magnesium chromium nitride (Mg3CrN4) (Pmn2_1), at 600 K; DFT (r2SCAN); lattice thermal conductivity 12 W/(m K); isotopically pure lattice thermal conductivity 12 W/(m K); lattice thermal conductivity in 100 nm grains 8.1 W/(m K); lattice thermal diffusivity 3.9 mm²/s; isochoric heat capacity 3.10 MJ/(m³ K); heat capacity weighted anharmonic linewidth percent of frequency 1.9
NiSiGe (Pmn2_1); PBEsol+DMFT; largest lasting moment of a d shell in the paramagnet 0.041 μB; largest instantaneous moment of a d shell 0.986 μB; mass enhancement of the quasiparticles 1.080
quartz-type boron orthophosphate (P3_121), at 600 K; DFT (r2SCAN); lattice thermal conductivity within one 100 nm grain (a) 4.4 W/(m K); lattice thermal conductivity within one 100 nm grain (b) 4.4 W/(m K); lattice thermal conductivity within one 100 nm grain (c) 7.4 W/(m K)
A15 Ta3Sb; hybrid DFT (HSE06); volume 18.2 Å³/atom; vs lab value: volume = 18.24 Å³/atom (diffraction)
LiZrTiTaC2S2 (R3m), (0001) surface; DFT (PBEsol); surface energy 0.76 J/m2
strontium calcium zirconium oxide (SrCaZr2O6) (P4/mmm); SevenNet-0 (machine-learned potential); energy of formation -3.16 eV/atom
scandium platinum aluminum germanide (Sc2Pt4AlGe) (Amm2); DFT (r2SCAN); resistivity times mean free path along worst axis 47.1 ×10⁻¹⁶ Ω m²
MnFe4Ni15 intermetallic (P4/mmm); DFT (PBEsol); net moment 1.19 μB/atom
cesium sodium mercury fluoride (CsNa3Hg4F12) (Im-3); DFT (r2SCAN); field gradient's asymmetry (F) 0.31
potassium barium niobium oxide (KBa3NbO6) (R-3c), at 300 K; DFT (r2SCAN); frequency below which heat is carried (50%) 44 cm-1; frequency below which heat is carried (90%) 160 cm-1
PtPdGeSi (Pm), +1% uniaxial strain along [001]; DFT (PBEsol); calculated band gap 0.00 eV
Ba2Zn2GeSi (P-6m2); DFT (r2SCAN); interband ε2 (3 eV) 13; interband ε2 (5 eV) 7.2
calcium chromium oxide (Ca2Cr3O8) (P-1), at 600 K; r²SCAN+U; lattice thermal conductivity (a) 5.5 W/(m K); lattice thermal conductivity (b) 5.1 W/(m K); lattice thermal conductivity (c) 4.3 W/(m K)
C16H13NO6W (P-1); r²SCAN+rVV10; field gradient Vzz (N) -3.80 ×10²¹ V/m²; field gradient's asymmetry (N) 0.32; quadrupole coupling size (N) 1.88 MHz; highest NQR line (N) 1.56 MHz; field gradient Vzz (W) 5.15 ×10²¹ V/m²; field gradient's asymmetry (W) 0.99
Na2AgPO4 (I-42m); AM05; hole mass (harmonic mean over directions) 1.706 m_e
vanadium chromium germanide (V5Cr5Ge6) (Cm); DFT (r2SCAN); resistivity times mean free path along worst axis 46.7 ×10⁻¹⁶ Ω m²; spin polarisation of current 12 %
LaCu2GaGe (P4/nmm); DFT (r2SCAN); bulk modulus 100 GPa
Mg4In5Ga intermetallic (P4/mmm); DFT (r2SCAN); volume 22.6 Å³/atom
Ce2SiO4Te (Pbcm); r²SCAN+U; elastic constant (C44) 50.9 GPa; elastic constant (C55) 46.9 GPa; elastic constant (C66) 45.8 GPa
NbRhAu intermetallic (I4mm), (110) slab, 4.7 Å film; WC (remark: doubtful: it includes the strain energy of another functional's geometry); surface energy 1.68 J/m2
plutonium(IV) bromide (C2/m); hybrid DFT (HSE06); calculated least direct gap 1.45 eV
Ruddlesden-Popper dibarium stannate (I4/mmm); hybrid DFT (HSE06); calculated least direct gap 4.72 eV; calculated band gap with spin-orbit coupling 4.37 eV; calculated least direct gap with spin-orbit coupling 4.69 eV
La12SnGe4S28 (P1); r²SCAN shifted to the HSE06 gap; refractive index at 589 nm (at 8° from a) 2.68; refractive index at 589 nm (nearly perpendicular to the ab plane) 2.69; refractive index at 589 nm (at 3° from b) 2.70
LaMgPd2Ge2 (P-3m1), (10-12) surface, ending in Ge over LaMgPd2; DFT (r2SCAN); outer atoms move out from slab middle (Ge) -0.09 Å
niobium ruthenium silicide (Nb2Ru5Si) (Pbam); DFT (r2SCAN); colour CIELAB (L*) 80; colour CIELAB (a*) -1; colour CIELAB (b*) -4; colour CIELAB (C*) 4
La3PdSn3Ge2 (P-62m); DFT (r2SCAN); field gradient Vzz (La) 4.00 ×10²¹ V/m²; field gradient's asymmetry (La) 0.41; quadrupole coupling size (La) 19.9 MHz; highest NQR line (La) 4.20 MHz; field gradient Vzz (Pd) -2.51 ×10²¹ V/m²; field gradient's asymmetry (Pd) 0.00
LaAsO3 (P21/m); DFT (r2SCAN); elastic constant (C11) 198 GPa; elastic constant (C12) 64.1 GPa; elastic constant (C13) 74.4 GPa; elastic constant (C22) 183 GPa; elastic constant (C23) 62.3 GPa; elastic constant (C33) 191 GPa
bismuth aluminum oxide (BiAlO3) (Pcca); MS1; volume 13.5 Å³/atom
Hf2B3 (Cmcm); r²SCAN+rVV10; energy of formation -0.99 eV/atom
C7H15BF3N3O3S (P-1); r²SCAN+rVV10 shifted to the HSE06 gap; refractive index at 589 nm (at 31° from b) 1.53; refractive index at 589 nm (at 36° from c) 1.62; refractive index at 589 nm (at 55° from c) 1.65
YScIrZn intermetallic (F-43m), (110) slab, 4.7 Å film; DFT (PBEsol); work function 3.15 eV
double perovskite La2FeCrO6 (P2_1/c); r²SCAN+U; largest atomic moment 3.93 μB; magnetisation 0.00 T; lead of parallel spins over the best other order -110 meV per magnetic atom